Calculated properties

According to GGA-PBEsol, Sc$_{4}$Pd$_{3}$PtZn$_{2}$ (Cm) has a volume per atom of 17.6 Å3/atom. At the r2SCAN+U level, KLiPuBr5 (C2/c) shows a volume per atom of 35.6 Å3/atom. At the r²SCAN level, Cu$_{2}$Al$_{2}$O$_{5}$ (P$\bar{1}$) shows a volume per atom of 9.8 Å3/atom. At the PET-OMat-S (machine-learned potential) level, NaAuBr$_{2}$ (R$\bar{3}$m) shows a volume per atom of 35.9 Å3/atom. According to r2SCAN+rVV10, C$_{3}$H$_{13}$Cl$_{2}$N$_{3}$OPt (P$\bar{1}$) has a volume per atom of 9.7 Å3/atom. Measurements on it find a volume of 10.12 Å³/atom (200 K, diffraction). According to HSE, Sc2C (P-3m1) (-2.25% biaxial strain in the (0001) plane) has a volume per atom of 17.2 Å3/atom. At the r2SCAN+U level, NiCr$_{2}$ZrO$_{6}$ (Pc) shows a volume per atom of 10.1 Å3/atom. At the r2SCAN+rVV10 level, LiTlNpCl6 (P-31c) shows a volume per atom of 29.5 Å3/atom. According to r2SCAN+D3(BJ)-ATM, CsNaPdH$_{2}$ (I4mm) (under biaxial strain of -1.5% in the (001) plane) has a volume per atom of 21.3 Å3/atom. According to r²SCAN, Ba$_{3}$Gd$_{2}$MoO$_{9}$ (C2/c) has a volume per atom of 15.8 Å3/atom. According to r²SCAN, CuSnAsS4 (Imma) has a volume per atom of 20.2 Å3/atom. At the MACE-MPA-0 (machine-learned potential) level, Ti6Si2BC (C2/m) shows a volume per atom of 13.7 Å3/atom. At the rSCAN level, CaZn2In (Fm-3m) shows a volume per atom of 20.3 Å3/atom. According to r²SCAN, Zr$_{2}$TaC$_{2}$ (Fddd) has a volume per atom of 14.6 Å3/atom. At the r2SCAN+D3(BJ) level, SOBr$_{2}$ (P2$_{1}$/c) (P = 1 GPa) shows a volume per atom of 24.1 Å3/atom. According to r²SCAN, Ni4PdCu4 (I4/mmm) has a volume per atom of 11.4 Å3/atom. At the SevenNet-0 (machine-learned potential) level, MoRh$_{6}$Sn (P4/mmm) (under biaxial strain of -1% in the (001) plane) shows a volume per atom of 15.0 Å3/atom. At the MACE-MPA-0 (machine-learned potential) level, zinc metagermanate (Cmcm) shows a volume per atom of 9.8 Å3/atom. At the r2SCAN+rVV10 level, Cd2BiI (I-42d) shows a volume per atom of 38.8 Å3/atom. According to TM, SrPd2Sn2 (I4/mmm) has a volume per atom of 23.3 Å3/atom. According to r²SCAN, LaMnSiN (P4/nmm) (no spin) has a volume per atom of 15.4 Å3/atom. According to SCAN+rVV10, PbRu2S6 (P-31m) has a volume per atom of 18.5 Å3/atom. According to r²SCAN, Li$_{2}$Ag$_{3}$NpS$_{6}$ (C2/m) has a volume per atom of 18.9 Å3/atom. At the GGA-PBEsol level, L21 TiCu$_{2}$Al shows a volume per atom of 13.2 Å3/atom. As measured, it has a volume of 13.66 Å³/atom (diffraction). According to rev-vdW-DF2, 4H-SnS2 (P63mc) (at 1.5 GPa) has a volume per atom of 22.1 Å3/atom. At the AM05 level, WAu$_{4}$ (R$\bar{3}$m) shows a volume per atom of 16.5 Å3/atom. According to r2SCAN+U+rVV10, TlCuCoCl$_{5}$ (P1) has a volume per atom of 24.5 Å3/atom. At the r2SCAN+rVV10 level, C6H8NO3P (P21) shows a volume per atom of 9.4 Å3/atom. In the lab, it shows a volume of 9.73 Å³/atom (200 K, diffraction). At the r²SCAN level, Sr$_{2}$LaPd (P4/nmm) shows a volume per atom of 42.1 Å3/atom. According to r2SCAN+rVV10, Ba$_{3}$Cu (Cmcm) has a volume per atom of 47.0 Å3/atom. According to MS-B86bl, AuCu$_{2}$AsSe$_{4}$ (P$\bar{4}$2m) has a volume per atom of 20.6 Å3/atom. According to r²SCAN, In$_{5}$Bi (R32) has a volume per atom of 27.8 Å3/atom.